DFT results

Q: What does r²SCAN give for Y3Al2Sn4 (space group C2/m) (remark: metallic, and in good metals electrons carry most of the heat)?
A: The ratio of bulk modulus to shear modulus is 1.71, the vl is 4.30 km/s, the shear wave velocity is 2.47 km/s, the Debye sound velocity vD is 2.74 km/s, the Debye temperature TD is 277 K and the theoretical minimum κL is 0.59 W/(m K).

Task: estimate the GGA-PBEsol result for MoRu4Co (space group R3) (+0.8% biaxial strain in the (0001) plane).
Answer: cell volume per atom 13.3 A^3/atom

Q: What does PET-OMAD-S+D3(BJ) (machine-learned potential) give for Cs2TiI2Br4 (space group I4/mmm)?
A: The Hill-averaged shear modulus GH is 9.72 GPa, the Hill-averaged Young's modulus is 24.51 GPa, the elastic stiffness constant C11 is 29.92 GPa, the elastic stiffness constant C12 is 7.55 GPa, the elastic stiffness constant C13 is 14.19 GPa and the elastic stiffness constant C33 is 22.15 GPa.

Q: What does r²SCAN give for RaCdAs2O7 (space group P-1)?
A: The hull distance is 0.0 meV atom⁻¹, the cohesive energy is 4.41 eV atom⁻¹, the crystal density is 5.96 g/cm3 and the heat of formation with spin-orbit effects included is -1.844 eV atom⁻¹.

Q: What does r²SCAN+rVV10 with HSE06 band edges give for antisite lanthanum on the gold sublattice (LaAu) in La3Au3Bi4 (space group I-43d) (at the defect's most favorable μ limit)?
A: The formation energy in the +2 charge state with the Fermi level at the valence band maximum is 3.47 eV, the formation energy in the +1 charge state with the Fermi level at the valence band maximum is 4.12 eV and the formation energy in the 0 charge state with the Fermi level at the valence band maximum is 4.88 eV.

Q: What does r²SCAN give for Ba8In2P (space group C2/m)?
A: The compression modulus is 12 GPa.

Task: estimate the r²SCAN result for K3Y(BO3)2 (space group Pnnm) (evaluated at temperature T = 300 K).
Answer: κL along b in a single 100 nm grain 1.1 W/(m K)

Task: estimate the r²SCAN with HSE06 band edges result for Co on Si's site in BaSiO3 (space group R-3m) (site 6c at 0 0 0.38) (remark: Its formation energy is below zero at every Fermi level, so either the crystal takes up this defect in bulk, or a competing phase that would limit it isn't listed).
Answer: ε(0/−) − Ev 1.00 eV, Ec − ε(0/−) 4.31 eV, ε(−/2−) − Ev 2.63 eV, Ec − ε(−/2−) 2.68 eV, ε(2−/3−) − Ev 4.58 eV and Ec − ε(2−/3−) 0.74 eV

When BaEr2CuO5 (Pnma) is measured, the volume is 13.40 Å³/atom (diffraction).
Q: What does r²SCAN0 give for green phase Er211?
A: The cell volume per atom is 13.1 A^3/atom.

In experiments on SnO2 (P42/mnm), the thermal conductivity is 30.3 W/(m K) (ceramic, 311 K, 98% SnO2, bulk density 6.62 g/cm3).
Task: estimate the Boltzmann equation in PET-MAD, on a structure that the potential relaxed and DFT didn't result for tin dioxide (space group P4_2/mnm) (temperature: 300).
Answer: orientationally averaged κph at T = 300 K from the BTE with MLIP force constants 44.70 W/(m K), κL along the highest-κL direction (BTE, MLIP, 300 K) 59.07 W/(m K), smallest eigenvalue of κ_lat (ML potential, phonon BTE, T = 300 K) 37.51 W/(m K), ratio of largest to smallest principal lattice thermal conductivity at 300 K from the phonon Boltzmann equation with a machine-learnt potential 1.57, average lattice thermal conductivity without isotope scattering at 300 K from the Boltzmann transport equation with a machine-learned interatomic potential 47.35 W/(m K) and mean relative phonon linewidth at 300 K (BTE, machine-learning potential) 0.70 %

Q: What does r²SCAN give for La2Pd4AuSi3 (space group P-4m2)?
A: The ρλ along the worst axis is 24.8 ×10⁻¹⁶ Ω m².

Task: estimate the r²SCAN shifted to the HSE06 gap with spin–orbit coupling result for K5AgBi2 (space group R-3m).
Answer: calculated absorption threshold measured from the band-gap energy 0.52 eV, photon energy at which the direct absorption coefficient reaches 10 μm⁻¹ 1.58 eV, direct absorption coefficient at 589 nm 18 per μm and theoretical maximum power conversion efficiency of a 0.5 μm thick solar cell from direct absorption 6.2 %

Q: What does GGA-PBEsol give for spinel CdAl2O4 (space group Fd-3m) (at 4 GPa) (remark: doubtful)?
A: The directional harmonic mean hole mass ⟨1/mh*⟩⁻¹ is 0.721 m_e.

Q: What does r²SCAN give for Mn7Cu2Ga3(100) surface (space group Immm)?
A: The surface formation energy is 1.39 J m⁻².

Task: estimate the r²SCAN result for amorphous cobalt-iron-phosphorus (75 at.% Co, 12 at.% Fe and 13 at.% P) (remark: a learned potential made the glass).
Answer: mass per unit volume 8.230 g/cm3, average coordination number Z 12.29, average nearest-neighbor bond length 2.500 angstrom and formation energy -0.039 eV atom⁻¹

Task: estimate the HSE result for potassium substituting for carbon (KC) in 4H-silicon carbide (space group P6_3mc) (on the 2b lattice site, (x, y, z) = (1/3, 2/3, 0.44)) (remark: further charges may be stable).
Answer: PL FWHM (300 K, electron capture, initial charge +2) 0.33 eV

Task: estimate the r²SCAN result for Ga3PAsSb (space group P3m1) (fixed In3PAsSb cell).
Answer: lowest optical phonon frequency at Γ (imaginary shown as negative) 35.52 cm-1

Q: What does HSE give for AcRhPuO6 (space group P312)?
A: The calculated energy band gap is 1.78 eV.

Task: estimate the r²SCAN shifted to the HSE06 gap result for Na3LiHf2Se6 (space group C2/m).
Answer: calculated absorption threshold measured from the band-gap energy 0.59 eV, photon energy at which the direct absorption coefficient reaches 10 μm⁻¹ 2.95 eV, direct absorption coefficient at 589 nm 0.00 per μm and theoretical maximum power conversion efficiency of a 0.5 μm thick solar cell from direct absorption 5.4 %

Task: estimate the r²SCAN+rVV10 result for C2/m Gd3BiO3(001) on I-42d SiO2(110).
Answer: shortest interatomic distance across the interface 1.63 angstrom

Q: What does PET-MAD-S 1.6 (machine-learned potential) give for Pd4Ag2MgZn (space group P4/mmm)?
A: The lowest optical phonon frequency at Γ (imaginary shown as negative) is 92.03 cm-1.

Task: estimate the BEEF-vdW result for Co5Pd (space group P-3m1).
Answer: formation energy 0.06 eV atom⁻¹

Task: estimate the HSE result for tin substituting for gallium (SnGa) (site 2 of 2) in Ga3Al4BN8 (space group Cm) (substituted fraction x = 1/12).
Answer: cell parameter a 9.942 angstrom, cell parameter along the b axis 6.158 angstrom, c-axis length 7.271 angstrom, average of the 4 shortest interatomic distances from the doping site 2.055 angstrom and relative variation of the volume per atom 1.095 %

Q: What does r²SCAN give for L12 Cu3Al?
A: The avg. Bader charge (Cu) is -0.54 e and the avg. Bader charge (Al) is 1.61 e.

Q: What does HSE give for Sr3Ga2As4 (space group C2/c) ((100) plane strained biaxially by +1.6%, remaining dimensions unchanged)?
A: The calculated energy band gap is 1.34 eV.

Task: estimate the r²SCAN+rVV10 result for C8H14N2O9Sr (space group C2/c).
Answer: carbon 2p occupation number per atom 2.3, band center ε_2p − E_VBM of occupied C states -5.51 eV, oxygen 2p occupation number per atom 4.8, band center ε_2p − E_VBM of occupied O states -2.92 eV, nitrogen 2p occupation number per atom 3.1 and band center ε_2p − E_VBM of occupied N states -4.63 eV

Q: What does r²SCAN give for Nb2CrFe3 (space group P6_3/mmc) (remark: doubtful)?
A: The total magnetic moment per atom is 0.94 μ_B/atom.

Task: estimate the r²SCAN+rVV10 result for TaNb2Te4Se2 (space group P3m1).
Answer: tantalum 5d occupation number per atom 3.8, niobium 4d occupation number per atom 4.3, Nb 4d-band center vs. EF (occupied states) -2.25 eV, tellurium 5s occupation number per atom 1.8, Te 5s-band center vs. EF (occupied states) -11.04 eV and tellurium 5p occupation number per atom 4.1

Task: estimate the r²SCAN+rVV10 result for NaGdSe2 (space group R-3m).
Answer: hull distance 0.0 meV atom⁻¹, cohesive energy 4.66 eV atom⁻¹ and crystal density 5.48 g/cm3

Task: estimate the r²SCAN result for SrMgSbF (space group P4/nmm).
Answer: electron DOS mass mde 0.35 m_e, NC (300 K) 5.3e+18 cm^-3, energy separation between the two lowest conduction bands 0.90 eV, hole effective mass mh* 0.54 m_e, valence-band density-of-states effective mass 6.2 m_e and hole effective density of states (Nv) at 300 K 3.9e+20 cm^-3

Q: What does r²SCAN give for Li2TaNbRu2Ge2 (space group P-4m2)?
A: The energy separation between the two highest valence bands is 0.01 eV.

Q: What does AK13 give for MgZnSeTe (space group Cc)?
A: The direction-averaged optical dielectric constant is 5.024 and the zero-frequency electronic refractive index (directional average) is 2.241.